Simulation summary

IrS8Ti3 [R-3m, rhombohedral]; r²SCAN+rVV10; hull distance 86 meV/atom; E_coh 5.10 eV atom⁻¹; electronic DOS g(E_F) 0.47 per eV per atom; unrenormalized Sommerfeld coefficient γ_0 13.3 mJ/(mol K²); density 4.24 g/cm3; ΔH_f (incl. SOC) -1.186 eV atom⁻¹
InPRa [Pnma, orthorhombic]; r²SCAN+rVV10; hull distance 0.0 meV/atom; E_coh 3.48 eV atom⁻¹; electronic DOS g(E_F) 0.03 per eV per atom; unrenormalized Sommerfeld coefficient γ_0 0.24 mJ/(mol K²); density 6.48 g/cm3; ΔH_f (incl. SOC) -0.864 eV atom⁻¹
Ca4PtAg3 [P4/mmm]; DFT (r2SCAN); hull distance 35 meV/atom; E_coh 3.28 eV atom⁻¹; electronic DOS g(E_F) 0.60 per eV per atom; unrenormalized Sommerfeld coefficient γ_0 11.28 mJ/(mol K²); density 5.91 g/cm3; ΔH_f (incl. SOC) -0.439 eV atom⁻¹
Al8Ca3Y [P3m1, trigonal]; DFT (r2SCAN); hull distance 25 meV/atom; E_coh 3.65 eV atom⁻¹; electronic DOS g(E_F) 0.50 per eV per atom; unrenormalized Sommerfeld coefficient γ_0 14.2 mJ/(mol K²); density 2.81 g/cm3
KNa2O9P3 [P-1, triclinic]; DFT (r2SCAN); heat capacity at constant volume (50 K) 54 J/(mol K); heat capacity at constant volume (100 K) 123 J/(mol K); heat capacity at constant volume (200 K) 206 J/(mol K); heat capacity at constant volume (298 K) 253 J/(mol K); heat capacity at constant volume (600 K) 324 J/(mol K); heat capacity at constant volume (1000 K) 354 J/(mol K)
BiMg2Na3O6 [C2/m, monoclinic]; DFT (r2SCAN); heat capacity at constant volume (50 K) 23 J/(mol K); heat capacity at constant volume (100 K) 89 J/(mol K); heat capacity at constant volume (200 K) 193 J/(mol K); heat capacity at constant volume (298 K) 241 J/(mol K); heat capacity at constant volume (600 K) 282 J/(mol K); heat capacity at constant volume (1000 K) 293 J/(mol K)
AgCo4Cu3O12 [Im-3, cubic]; r²SCAN+U; electronic DOS g(E_F) 0.53 per eV per atom; unrenormalized Sommerfeld coefficient γ_0 25.2 mJ/(mol K²); density 6.76 g/cm3
Fe3(BO3)F3 [P63/m]; r²SCAN+U; entropy of lattice vibrations at 50 K 11 J/(mol K); entropy of lattice vibrations at 100 K 47 J/(mol K); entropy of lattice vibrations at 200 K 130 J/(mol K); entropy of lattice vibrations at 298 K 199 J/(mol K); entropy of lattice vibrations at 600 K 346 J/(mol K); entropy of lattice vibrations at 1000 K 465 J/(mol K)
NbO2 [C2/m, monoclinic]; DFT (r2SCAN); heat capacity at constant volume (50 K) 6.0 J/(mol K); heat capacity at constant volume (100 K) 21.3 J/(mol K); heat capacity at constant volume (200 K) 45.0 J/(mol K); heat capacity at constant volume (298 K) 57.0 J/(mol K); heat capacity at constant volume (600 K) 69.3 J/(mol K); heat capacity at constant volume (1000 K) 72.6 J/(mol K) [measured: NbO2 (I41/a): heat capacity 57.4 J/(mol K) (298 K)]
Au2NbZn3 [P4/mmm, tetragonal]; DFT (r2SCAN); hull distance 54 meV/atom; E_coh 3.12 eV atom⁻¹; electronic DOS g(E_F) 0.42 per eV per atom; unrenormalized Sommerfeld coefficient γ_0 5.94 mJ/(mol K²); density 12.01 g/cm3; ΔH_f (incl. SOC) -0.180 eV atom⁻¹
SrNi2As2 [I4/mmm], -1.5% biaxial strain in the (100) plane; PBEsol+DMFT; γ 6.635 mJ/(mol K²) [measured: SrNi2As2 (I4/mmm): Sommerfeld coefficient 8.7 mJ/(mol K²) (from 0.7 to 3 K, from the heat capacity, on a single crystal)]
Al0.54Hf0.46O1.603N0.084 glass; r²SCAN+rVV10 (remark: a learned potential made the glass); S_vib at T = 300 K 2.01 k_B per atom; ZPE 79.4 meV/atom
beta-K2SO4-type Ba2O4Si; DFT (r2SCAN); bulk modulus K_0 in the static approximation 79 GPa; 0 K bulk modulus 77 GPa; 300 K bulk modulus 73 GPa; Cp at 300 K 137.2 J/(mol K); specific heat (300 K) 0.374 J/(g K) [measured: heat capacity 134.9 J/(mol K) (298 K)]
LuNi5 [P6/mmm, hexagonal]; PBEsol+DMFT; γ 37.704 mJ/(mol K²)
Tl2PbZrS4 [C2/c]; r²SCAN+rVV10; entropy of lattice vibrations at 50 K 70.4 J/(mol K); entropy of lattice vibrations at 100 K 148.8 J/(mol K); entropy of lattice vibrations at 200 K 260.8 J/(mol K); entropy of lattice vibrations at 298 K 335.2 J/(mol K); entropy of lattice vibrations at 600 K 470.4 J/(mol K); entropy of lattice vibrations at 1000 K 572.0 J/(mol K)
CaCo2Ge2 [I4/mmm, tetragonal]; PBEsol+DMFT; γ 6.175 mJ/(mol K²)
CN4V2W3 [P3m1, trigonal]; PBEsol+DMFT; γ 10.88 mJ/(mol K²)
BaMg2InSn [P4/nmm]; DFT (r2SCAN); hull distance 0.0 meV/atom; E_coh 2.74 eV atom⁻¹; electronic DOS g(E_F) 0.31 per eV per atom; unrenormalized Sommerfeld coefficient γ_0 3.70 mJ/(mol K²); density 4.76 g/cm3; ΔH_f (incl. SOC) -0.521 eV atom⁻¹
MoNb3Ta2W6 [Immm, orthorhombic]; PBEsol+DMFT; γ 14.32 mJ/(mol K²)
Zr4ZnIn [C2/m]; DFT (r2SCAN); hull distance 86 meV/atom; E_coh 4.66 eV atom⁻¹; electronic DOS g(E_F) 0.73 per eV per atom; unrenormalized Sommerfeld coefficient γ_0 10.38 mJ/(mol K²); density 7.05 g/cm3
Ta61Co22Al9Si8 glass; DFT (r2SCAN) (remark: a learned potential made the glass; some cells are partly ordered); S_vib at T = 300 K 4.19 k_B per atom; ZPE 31.9 meV/atom
CoCr2NiTa2 [Amm2, orthorhombic]; DFT (r2SCAN); hull distance 105 meV/atom; E_coh 5.44 eV atom⁻¹; electronic DOS g(E_F) 0.96 per eV per atom; unrenormalized Sommerfeld coefficient γ_0 13.56 mJ/(mol K²); density 12.23 g/cm3; ΔH_f (incl. SOC) -0.064 eV atom⁻¹
CoCuFeGe2 [Pmma, orthorhombic]; DFT (r2SCAN); hull distance 83 meV/atom; E_coh 4.22 eV atom⁻¹; electronic DOS g(E_F) 0.27 per eV per atom; unrenormalized Sommerfeld coefficient γ_0 3.20 mJ/(mol K²); density 8.17 g/cm3
Cu3(SeO3)2Br2 [C2/m]; r²SCAN+rVV10; entropy of lattice vibrations at 50 K 49 J/(mol K); entropy of lattice vibrations at 100 K 126 J/(mol K); entropy of lattice vibrations at 200 K 254 J/(mol K); entropy of lattice vibrations at 298 K 350 J/(mol K); entropy of lattice vibrations at 600 K 549 J/(mol K); entropy of lattice vibrations at 1000 K 707 J/(mol K)
Mg2RhGeSi [C2/m]; DFT (r2SCAN); hull distance 34 meV/atom; E_coh 4.00 eV atom⁻¹; electronic DOS g(E_F) 0.26 per eV per atom; unrenormalized Sommerfeld coefficient γ_0 3.00 mJ/(mol K²); density 4.91 g/cm3
PdPtSi [P-62m, hexagonal]; DFT (r2SCAN); hull distance 13 meV/atom; E_coh 5.55 eV atom⁻¹; electronic DOS g(E_F) 0.18 per eV per atom; unrenormalized Sommerfeld coefficient γ_0 1.23 mJ/(mol K²); density 12.66 g/cm3; ΔH_f (incl. SOC) -0.714 eV atom⁻¹
S4Se2Ti3 [P3m1, trigonal]; r²SCAN+rVV10; hull distance 2 meV/atom; E_coh 5.05 eV atom⁻¹; electronic DOS g(E_F) 0.12 per eV per atom; unrenormalized Sommerfeld coefficient γ_0 2.43 mJ/(mol K²); density 3.92 g/cm3
Mg4RbSb3 [P4/mmm, tetragonal]; r²SCAN+rVV10; entropy of lattice vibrations at 50 K 50.4 J/(mol K); entropy of lattice vibrations at 100 K 124.0 J/(mol K); entropy of lattice vibrations at 200 K 234.4 J/(mol K); entropy of lattice vibrations at 298 K 308.0 J/(mol K); entropy of lattice vibrations at 600 K 443.2 J/(mol K); entropy of lattice vibrations at 1000 K 544.0 J/(mol K)
MgLa3Ru [Pm-3m], on the lattice of MgLa3Fe; PBEsol+DMFT; γ 9.755 mJ/(mol K²)
AgLa6Ni3 [P2_1/m, monoclinic]; DFT (r2SCAN); hull distance 61 meV/atom; E_coh 4.22 eV atom⁻¹; electronic DOS g(E_F) 0.90 per eV per atom; unrenormalized Sommerfeld coefficient γ_0 21.3 mJ/(mol K²); density 6.46 g/cm3
Ca3RuO6 [R-3]; DFT (r2SCAN); entropy of lattice vibrations at 50 K 8 J/(mol K); entropy of lattice vibrations at 100 K 40 J/(mol K); entropy of lattice vibrations at 200 K 121 J/(mol K); entropy of lattice vibrations at 298 K 193 J/(mol K); entropy of lattice vibrations at 600 K 346 J/(mol K); entropy of lattice vibrations at 1000 K 469 J/(mol K)
HfNb8 [C2/m, monoclinic]; DFT (r2SCAN); hull distance 20 meV/atom; E_coh 6.40 eV atom⁻¹; electronic DOS g(E_F) 1.36 per eV per atom; unrenormalized Sommerfeld coefficient γ_0 28.89 mJ/(mol K²); density 9.22 g/cm3; ΔH_f (incl. SOC) 0.018 eV atom⁻¹